Calculated properties

| formula | symmetry | system | theory | remark | result | measured |
|---|---|---|---|---|---|---|
| SrCr₂As₂ | #139 | neutral missing chromium atom (v_Cr), 25 atoms per supercell | PBEsol+DMFT | not the ground state | largest lasting magnetic moment of any d shell in the paramagnetic regime 2.554 Bohr magnetons; maximum equal-time d-shell moment 3.086 Bohr magnetons | - |
| trigonal silica(01-11)/aluminum antimonide (110) interface | - | - | r²SCAN+rVV10 | - | shortest nearest-neighbor distance across the interface 1.74 Å | - |
| SrP₆N₁₂H₄ | #64 | - | HSE06 hybrid DFT | - | calculated band gap 6.10 eV | - |
| scheelite-type BaWO4 | I41/a | - | LDA, under hydrostatic pressure | - | incompressibility 70 GPa | bulk modulus 57 GPa (scheelite, powder x-ray diffraction under pressure) |